Simulation summary

rock-salt yttrium monosulphide in Fm-3m, No. 225 was studied in DFT (PBEsol), where its formation energy from the elements equals -2.15 eV per atom. tetragonal Mg2NbIn in P4/mmm, No. 123 was studied in DFT (r2SCAN), where its formation energy from the elements equals -0.02 eV per atom. Within hybrid DFT (HSE06), tetragonal Mn2FeIr2CoAlGa in P-4m2, No. 115 (2 + 2 superlattice) (remark: doubtful: the cell's symmetry or starting geometry may have kept it from a lower structure) is found to have a formation energy from the elements of -0.49 eV per atom. In experiments on TiRu (Pm-3m), the formation enthalpy is -154 kJ/mol (by calorimetry). Within DFT (PBEsol), B2 TiRu in Pm-3m, No. 221 is found to have a formation energy from the elements of -0.74 eV per atom. Within r2SCAN+rVV10, monoclinic strontium disulfide in C2/c, No. 15 is found to have a formation energy from the elements of -1.64 eV per atom. Sc2UO6 in P42/mnm was studied in DFT (r2SCAN), where its formation energy from the elements equals -3.62 eV per atom. monoclinic MgMn4Ta4Nb4O24 in P2, No. 3 was studied in r2SCAN+U, where its formation energy from the elements equals -2.85 eV per atom. Within r2SCAN+U, orthorhombic Ag2NiScF7 in Imm2, No. 44 is found to have a formation energy from the elements of -2.61 eV per atom. Within DFT (r2SCAN), monoclinic LaGd7Nb8O32 in C2, No. 5 is found to have a formation energy from the elements of -3.41 eV per atom. C14H28N2O8 in P-1 was studied in r2SCAN+rVV10, where its formation energy from the elements equals -0.48 eV per atom. rhombohedral RuZrNbN2 in R3m, No. 160 was studied in RPA@r2SCAN, where its formation energy from the elements equals -0.77 eV per atom. Within PBEsol+D3(BJ), orthorhombic Ba2Al3Sn in Pmm2, No. 25 is found to have a formation energy from the elements of -0.34 eV per atom.